First-principles data

[r2SCAN+rVV10] MgInAlTe4 (space group I-4), at 600 K: cubic anharmonic force as a percentage of the harmonic force at classical thermal displacements = 28, % of heat-carrying phonon scattering from 4ph processes = 16, percentage contribution of tunneling to thermal conductivity = 4
[r2SCAN+U] iron cobaltite(011) surface (space group Imma, No. 74), terminated by a half-occupied layer of Fe over Co: atom-projected moment m of the Fe atoms closest to the surface = 3.18 μ_B, atom-projected moment m of the Co atoms closest to the surface = 2.48 μ_B
[r²SCAN] SnAu14Pt (space group Amm2, No. 38): resistivity–mean free path product along the worst axis = 15.3 ×10⁻¹⁶ Ω m²
[PBEsol] Mg3STe2 (space group P-3m1): lowest ω_opt(Γ) (< 0 if imaginary) = 67.21 cm-1
[r²SCAN] Cu3Te2 (space group P4mm, No. 99): volume-normalised absorption cross-section of a small spherical particle in water over 400–700 nm = 9.4 μm²/μm³, volume-normalised absorption cross-section of a small spherical particle in water over 700–1350 nm = 15 μm²/μm³
[r2SCAN+rVV10] C30H18N6 (space group P-1, No. 2): E_f = 0.1 eV/atom
[r²SCAN] Pd5Fe2V (space group Pbam, No. 55): N_3d(E_F) of V in states/(eV·V atom) = 0.99, N_3d(E_F) of Fe in states/(eV·Fe atom) = 0.79, N_4d(E_F) of Pd in states/(eV·Pd atom) = 0.36
[r²SCAN] Cd2Ge2Sb3N (space group C2, No. 5): elastic shear modulus = 20.3 GPa, tensile modulus = 55 GPa
[HSE06] tetragonal silver thiogallate: calculated E_g = 2.3 eV [measured: band gap 2.73 eV]
[r2SCAN+rVV10 with HSE06 band edges] Ag2GeTeS2 (space group Imm2, No. 44), silver vacancy defect: (−/0) acceptor level above the valence band = 0.03 eV, (−/0) acceptor level below the conduction band = 0.95 eV
[PBEsol] B5PAs3Sb (space group R3m, No. 160) (remark: without LO-TO splitting): highest Γ-point phonon frequency = 761 cm-1
[r²SCAN] ScHoS3 (space group Pnma, No. 62): RMS atomic displacement (S, a axis, 298 K) = 0.087 Å, rms displacement u_rms of S along [010] at T = 298 K = 0.106 Å, rms thermal displacement of S atoms parallel to c at 298 K = 0.096 Å
[PBEsol+DMFT] PtRh2Cd6 (space group P-3m1, No. 164): maximum long-time d-shell magnetic moment in the paramagnetic phase = 0.059 μ_B, largest instantaneous d-shell magnetic moment = 1.016 μ_B, quasiparticle mass enhancement factor m*/m_b = 1.087
[r²SCAN] SrYAl3O7 (space group Cmm2): energy above the convex hull = 18 meV per atom, cohesive energy E_c = 6.48 eV/atom, mass per unit volume = 3.96 g cm⁻³
[HSE06] Ac2CdO4 (space group I4/mmm, No. 139): lowest ω_opt(Γ) (< 0 if imaginary) = -128.9 cm-1
[r2SCAN+SOC] Ga2PtSr (space group R-3m, No. 166) (remark: doubtful: it includes the strain energy of another functional's geometry): E_f = -0.7 eV/atom